Na$_2$RuTeO$_6$ (No. 146) | HSE06 | calculated min. direct gap 2.20 eV
tribarium tungstate (No. 88), temperature: 300 | r²SCAN+U | κ$_L$ along c at room temperature (r2SCAN+U, phonon BTE) 0.77 W/(m·K)
Th2Ni17-type Y$_2$Fe$_{17}$ | r2SCAN | avg. Bader vol. (Y) 14.7 Å^3 | avg. Bader vol. (Fe) 13.7 Å^3
alpha-quartz SiO2 (P3221), Al on Si's site next to interstitial Cu | HSE06 (remark: the host may rearrange around Al_Si–Cu_i(-2)) | M$_{tot}$ (q = -2) 0 μ_B
NiPd2Zn (Fm-3m), double counting: fixed, bands: r2scan, kelvin: 600 | r²SCAN+DMFT at 600 K with a fixed double counting | share of the density of states projected onto magnetic ions at the poorer gap edge in dynamical mean-field theory (0 if there is no gap or a wide band sets it) 0.00 %
HgIn4As4Se (R3m), (0001) surface, ending in half a plane of Hg over As | r²SCAN+rVV10 | electron work function 4.6 eV
Pm$\bar{3}$m BaSnO$_3$(100) covered by Fm$\bar{3}$m NaF(100) | r²SCAN+rVV10 with HSE06 band edges | E$_v$(NaF) - E$_v$(BaSnO$_3$) -2.62 eV | E$_c$(NaF) - E$_c$(BaSnO$_3$) 3.63 eV
Ca$_2$CuIrO$_6$ (No. 12) | r²SCAN + spin-orbit coupling | Cu orbital magnetic moment (spin quantization axis along [0.72 0.04 1]) 0.063 μ_B | Ir orbital magnetic moment (spin quantization axis along [0.72 0.04 1]) -0.037 μ_B | Cu orbital magnetic moment (spin quantization axis along [−0.02 1 −0.03]) 0.022 μ_B | Ir orbital magnetic moment (spin quantization axis along [−0.02 1 −0.03]) -0.034 μ_B
(0001) BPH$_2$ surface (No. 156) | r²SCAN+rVV10 | surface energy per unit area 0.2 J m⁻²
Sr3B2N4 (Pm-3m), electrons | r²SCAN + spin-orbit coupling | Seebeck coefficient (1e+18 cm⁻³ doping, 600 K) -465 μV/K | Seebeck coefficient (1e+19 cm⁻³ doping, 600 K) -270 μV/K | Seebeck coefficient (1e+20 cm⁻³ doping, 600 K) -104 μV/K
BaSrAgGe (F-43m) | r2SCAN | number of electrons in occupied 5p states per Ba atom 6.0 | occupied Ba 5p band centre relative to E$_F$ -13.38 eV | number of electrons in occupied 4d states per Ag atom 9.9 | occupied Ag 4d band centre relative to E$_F$ -4.44 eV | number of electrons in occupied 4s states per Ge atom 1.8 | occupied Ge 4s band centre relative to E$_F$ -7.24 eV
rock salt europium sulphide | PBEsol | mean atomic volume 23 Å³/atom [observed: volume 26.58 Å³/atom (diffraction)]
Ti$_5$CuGa$_3$ (No. 193) | r2SCAN | copper electric field gradient (V$_{zz}$) -0.91 ×10²¹ V/m² | (V$_{xx}$ − V$_{yy}$)/V$_{zz}$ at the Cu site 0.00 | magnitude of e²qQ/h at the Cu site 4.85 MHz | highest-frequency Cu NQR line 2.42 MHz | gallium electric field gradient (V$_{zz}$) -4.78 ×10²¹ V/m² | (V$_{xx}$ − V$_{yy}$)/V$_{zz}$ at the Ga site 0.39
CaMgAg$_4$In$_2$ (No. 166) | r2SCAN | magnitude of e²qQ/h at the Mg site 0.326 MHz | highest-frequency Mg NQR line 0.098 MHz | indium electric field gradient (V$_{zz}$) 3.16 ×10²¹ V/m² | (V$_{xx}$ − V$_{yy}$)/V$_{zz}$ at the In site 0.00 | magnitude of e²qQ/h at the In site 58.9 MHz | highest-frequency In NQR line 9.82 MHz
Ta$_2$NbRh (No. 123) | r2SCAN | shortest Ta–Rh distance 2.79 Å | shortest Ta–Nb distance 2.81 Å
ScCoGa3 (Pm-3m) | r2SCAN | CIE L* 77 | colour parameter a* 1 | b* -1 | chroma C* 1